At the DFT-r2SCAN level, tetragonal Ga₂ZnY₅ (I4/mcm) shows an E_above_hull of 34 meV per atom, a cohesive energy of 3.95 eV atom⁻¹, a total DOS at the Fermi energy of 0.73 per eV per atom, an unrenormalized Sommerfeld coefficient γ0 of 13.76 mJ/(mol K²) and a mass per unit volume of 5.17 g/cm3.
According to DFT-r2SCAN, tetragonal Ga₄Mg (I4/mmm) has an E_above_hull of 94 meV per atom, a cohesive energy of 2.62 eV atom⁻¹, a total DOS at the Fermi energy of 0.31 per eV per atom, an unrenormalized Sommerfeld coefficient γ0 of 3.70 mJ/(mol K²) and a mass per unit volume of 5.27 g/cm3.
According to DFT-r2SCAN, monoclinic Sm₃Pm₂CeN₆ (C2/m) has an E_above_hull of 2 meV per atom, a total DOS at the Fermi energy of 0.37 per eV per atom, an unrenormalized Sommerfeld coefficient γ0 of 10.6 mJ/(mol K²), a mass per unit volume of 8.22 g/cm3 and a net magnetization M excluding the 4f moments of promethium and samarium of 0.00 μB per formula unit.
According to DFT-r2SCAN, tetragonal TaZrGe₂Sb₂ (P4mm) has an E_above_hull of 15 meV per atom, a cohesive energy of 4.85 eV atom⁻¹, a total DOS at the Fermi energy of 0.27 per eV per atom, an unrenormalized Sommerfeld coefficient γ0 of 3.84 mJ/(mol K²), a mass per unit volume of 9.12 g/cm3 and a formation energy with SOC of -0.434 eV atom⁻¹.
According to DFT-r2SCAN, tetragonal In₂Au₆Cu (P4₂/mnm) has an E_above_hull of 23 meV per atom, a cohesive energy of 3.36 eV atom⁻¹, a total DOS at the Fermi energy of 0.24 per eV per atom, an unrenormalized Sommerfeld coefficient γ0 of 5.04 mJ/(mol K²), a mass per unit volume of 15.44 g/cm3 and a formation energy with SOC of -0.121 eV atom⁻¹.
Experiment gives UN (Fm-3m) a Sommerfeld coefficient of 48.2 mJ/(mol K²) and a formation enthalpy of -294.6 kJ/mol (298 K). Experiment gives UN (cubic, Fm-3m) a cohesive energy of 6.68 eV per atom (atomization enthalpy at 298 K, thermochemical cycle) and a density of 14.32 g/cm³ (theoretical density). At the DFT-r2SCAN level, rhombohedral UN (R3̄m) shows an E_above_hull of 0.0 meV per atom, a cohesive energy of 6.64 eV atom⁻¹, a total DOS at the Fermi energy of 0.60 per eV per atom, an unrenormalized Sommerfeld coefficient γ0 of 2.84 mJ/(mol K²), a mass per unit volume of 14.14 g/cm3 and a formation energy with SOC of -1.557 eV atom⁻¹.
According to DFT-r2SCAN, orthorhombic GaVZr (Pnma) has an E_above_hull of 28 meV per atom, a cohesive energy of 4.86 eV atom⁻¹, a total DOS at the Fermi energy of 0.49 per eV per atom, an unrenormalized Sommerfeld coefficient γ0 of 3.45 mJ/(mol K²) and a mass per unit volume of 6.66 g/cm3.
At the DFT-r2SCAN level, Ba2Zn3 (R-3m) shows an E_above_hull of 99 meV per atom, a cohesive energy of 1.81 eV atom⁻¹, a total DOS at the Fermi energy of 0.85 per eV per atom, an unrenormalized Sommerfeld coefficient γ0 of 10.05 mJ/(mol K²) and a mass per unit volume of 4.67 g/cm3.
At the DFT-r2SCAN level, rhombohedral Al₇Ag₂Gd₃ (R3̄m) shows an E_above_hull of 0.0 meV per atom, a cohesive energy of 4.07 eV atom⁻¹, a total DOS at the Fermi energy of 0.34 per eV per atom, an unrenormalized Sommerfeld coefficient γ0 of 9.6 mJ/(mol K²) and a mass per unit volume of 6.19 g/cm3.
According to DFT-r2SCAN, LaPtGa2 (Cmcm) has an E_above_hull of 0.0 meV per atom, a cohesive energy of 4.84 eV atom⁻¹, a total DOS at the Fermi energy of 0.60 per eV per atom, an unrenormalized Sommerfeld coefficient γ0 of 5.68 mJ/(mol K²), a mass per unit volume of 9.23 g/cm3 and a formation energy with SOC of -1.007 eV atom⁻¹.
According to DFT-r2SCAN, monoclinic ZnPdLa₂ (P2₁/m) has an E_above_hull of 29 meV per atom, a cohesive energy of 3.92 eV atom⁻¹, a total DOS at the Fermi energy of 0.81 per eV per atom, an unrenormalized Sommerfeld coefficient γ0 of 7.68 mJ/(mol K²) and a mass per unit volume of 7.00 g/cm3.
At the DFT-r2SCAN level, tetragonal Pd₅YGe (P4/mmm) shows an E_above_hull of 0.0 meV per atom, a cohesive energy of 4.83 eV atom⁻¹, a total DOS at the Fermi energy of 0.14 per eV per atom, an unrenormalized Sommerfeld coefficient γ0 of 2.31 mJ/(mol K²) and a mass per unit volume of 9.81 g/cm3.
According to DFT-r2SCAN, orthorhombic RuY₅Ge₂ (Pnma) has an E_above_hull of 0.0 meV per atom, a cohesive energy of 5.06 eV atom⁻¹, a total DOS at the Fermi energy of 0.55 per eV per atom, an unrenormalized Sommerfeld coefficient γ0 of 10.32 mJ/(mol K²) and a mass per unit volume of 5.80 g/cm3.
At the DFT-r2SCAN level, orthorhombic Sn₄Co (Fdd2) shows an E_above_hull of 165 meV per atom, a cohesive energy of 3.39 eV atom⁻¹, a total DOS at the Fermi energy of 0.49 per eV per atom, an unrenormalized Sommerfeld coefficient γ0 of 5.80 mJ/(mol K²), a mass per unit volume of 7.42 g/cm3 and a formation energy with SOC of 0.167 eV atom⁻¹.
At the DFT-r2SCAN level, tetragonal PdCo₂Hf₂ (P4/mbm) shows an E_above_hull of 125 meV per atom, a cohesive energy of 5.65 eV atom⁻¹, a total DOS at the Fermi energy of 0.57 per eV per atom, an unrenormalized Sommerfeld coefficient γ0 of 6.75 mJ/(mol K²), a mass per unit volume of 12.39 g/cm3 and a formation energy with SOC of -0.397 eV atom⁻¹.
According to DFT-r2SCAN, Hf5Zr3 (Pmm2) has an E_above_hull of 23 meV per atom, a cohesive energy of 6.10 eV atom⁻¹, a total DOS at the Fermi energy of 0.68 per eV per atom, an unrenormalized Sommerfeld coefficient γ0 of 12.88 mJ/(mol K²), a mass per unit volume of 10.63 g/cm3 and a formation energy with SOC of 0.005 eV atom⁻¹.
According to DFT-r2SCAN, MgCu4Al3 (P4/mmm) has an E_above_hull of 58 meV per atom, a cohesive energy of 3.70 eV atom⁻¹, a total DOS at the Fermi energy of 0.22 per eV per atom, an unrenormalized Sommerfeld coefficient γ0 of 4.08 mJ/(mol K²) and a mass per unit volume of 5.60 g/cm3.
At the DFT-r2SCAN level, tetragonal Ir₅Nb₄Ti (P4/mmm) shows an E_above_hull of 5 meV per atom, a cohesive energy of 7.27 eV atom⁻¹, a total DOS at the Fermi energy of 0.70 per eV per atom, an unrenormalized Sommerfeld coefficient γ0 of 16.5 mJ/(mol K²), a mass per unit volume of 14.65 g/cm3 and a formation energy with SOC of -0.661 eV atom⁻¹.
According to DFT-r2SCAN, Pd5Zn (P-62m) has an E_above_hull of 31 meV per atom, a cohesive energy of 3.88 eV atom⁻¹, a total DOS at the Fermi energy of 1.15 per eV per atom, an unrenormalized Sommerfeld coefficient γ0 of 16.26 mJ/(mol K²) and a mass per unit volume of 11.25 g/cm3.
In the lab, SrRu2As2 (I4/mmm) shows a Sommerfeld coefficient of 4.1 mJ/(mol K²) (below 8 K, from the heat capacity, on a polycrystal). At the DFT-r2SCAN level, SrRu2As2 (I4/mmm) shows an E_above_hull of 0.0 meV per atom, a cohesive energy of 4.79 eV atom⁻¹, a total DOS at the Fermi energy of 0.33 per eV per atom, an unrenormalized Sommerfeld coefficient γ0 of 3.85 mJ/(mol K²) and a mass per unit volume of 7.34 g/cm3.
At the r2SCAN+rVV10 level, rhombohedral Pt₃Y₈Te₄Se (R3̄m) shows an E_above_hull of 52 meV per atom, a cohesive energy of 5.64 eV atom⁻¹, a total DOS at the Fermi energy of 0.68 per eV per atom, an unrenormalized Sommerfeld coefficient γ0 of 25.8 mJ/(mol K²), a mass per unit volume of 7.29 g/cm3 and a formation energy with SOC of -1.518 eV atom⁻¹.
According to DFT-r2SCAN, tetragonal Sn₄In₃CaBa₂ (P4̄m2) has an E_above_hull of 89 meV per atom, a cohesive energy of 3.16 eV atom⁻¹, a total DOS at the Fermi energy of 0.49 per eV per atom, an unrenormalized Sommerfeld coefficient γ0 of 11.7 mJ/(mol K²), a mass per unit volume of 5.78 g/cm3 and a formation energy with SOC of -0.526 eV atom⁻¹.
According to DFT-r2SCAN, cubic Rh₃Sb (Pm3̄m) has an E_above_hull of 9 meV per atom, a cohesive energy of 4.99 eV atom⁻¹, a total DOS at the Fermi energy of 0.38 per eV per atom, an unrenormalized Sommerfeld coefficient γ0 of 3.60 mJ/(mol K²), a mass per unit volume of 11.81 g/cm3 and a formation energy with SOC of -0.264 eV atom⁻¹.
At the DFT-r2SCAN level, rhombohedral Ga₁₂Ni₆Ba (R3̄m) shows an E_above_hull of 96 meV per atom, a cohesive energy of 3.72 eV atom⁻¹, a total DOS at the Fermi energy of 0.32 per eV per atom, an unrenormalized Sommerfeld coefficient γ0 of 14.2 mJ/(mol K²) and a mass per unit volume of 7.46 g/cm3.
At the DFT-r2SCAN level, tetragonal AuIrZr₄ (P4/mmm) shows an E_above_hull of 54 meV per atom, a cohesive energy of 6.11 eV atom⁻¹, a total DOS at the Fermi energy of 0.59 per eV per atom, an unrenormalized Sommerfeld coefficient γ0 of 8.28 mJ/(mol K²), a mass per unit volume of 10.28 g/cm3 and a formation energy with SOC of -0.560 eV atom⁻¹.
At the r2SCAN+rVV10 level, SrPtSb (P63/mmc) shows an E_above_hull of 17 meV per atom, a cohesive energy of 4.67 eV atom⁻¹, a total DOS at the Fermi energy of 0.80 per eV per atom, an unrenormalized Sommerfeld coefficient γ0 of 5.67 mJ/(mol K²), a mass per unit volume of 8.37 g/cm3 and a formation energy with SOC of -1.021 eV atom⁻¹.
According to DFT-r2SCAN, HfRh2Ir (P4/mmm) has an E_above_hull of 1 meV per atom, a cohesive energy of 6.90 eV atom⁻¹, a total DOS at the Fermi energy of 0.73 per eV per atom, an unrenormalized Sommerfeld coefficient γ0 of 6.84 mJ/(mol K²), a mass per unit volume of 15.84 g/cm3 and a formation energy with SOC of -0.805 eV atom⁻¹.
At the DFT-r2SCAN level, trigonal Zn₂EuSrO₂S₂ (P3m1) shows an E_above_hull of 11 meV per atom, a cohesive energy of 4.36 eV atom⁻¹, a total DOS at the Fermi energy of 0.13 per eV per atom, an unrenormalized Sommerfeld coefficient γ0 of 2.56 mJ/(mol K²) and a mass per unit volume of 5.12 g/cm3.
According to DFT-r2SCAN, trigonal In₂PtNi₃Y₂ (P3m1) has an E_above_hull of 115 meV per atom, a cohesive energy of 4.65 eV atom⁻¹, a total DOS at the Fermi energy of 0.67 per eV per atom, an unrenormalized Sommerfeld coefficient γ0 of 12.72 mJ/(mol K²), a mass per unit volume of 8.84 g/cm3 and a formation energy with SOC of -0.564 eV atom⁻¹.
At the DFT-r2SCAN level, tetragonal Ga₃ZnAu₄La₂ (P4̄m2) shows an E_above_hull of 0.0 meV per atom, a cohesive energy of 3.88 eV atom⁻¹, a total DOS at the Fermi energy of 0.53 per eV per atom, an unrenormalized Sommerfeld coefficient γ0 of 12.5 mJ/(mol K²), a mass per unit volume of 10.71 g/cm3 and a formation energy with SOC of -0.754 eV atom⁻¹.
According to DFT-r2SCAN, trigonal Au₆Ir₃Ba₁₄ (P3m1) has an E_above_hull of 48 meV per atom, a cohesive energy of 3.54 eV atom⁻¹, a total DOS at the Fermi energy of 0.59 per eV per atom, an unrenormalized Sommerfeld coefficient γ0 of 32.0 mJ/(mol K²), a mass per unit volume of 6.87 g/cm3 and a formation energy with SOC of -0.456 eV atom⁻¹.
At the DFT-r2SCAN level, tetragonal ZrErSb (I4/mmm) shows an E_above_hull of 0.0 meV per atom, a total DOS at the Fermi energy of 0.94 per eV per atom, an unrenormalized Sommerfeld coefficient γ0 of 6.66 mJ/(mol K²), a mass per unit volume of 8.47 g/cm3, a net magnetic moment excluding 4f moments of 0.21 μB per formula unit and a formation energy with SOC of -0.906 eV atom⁻¹.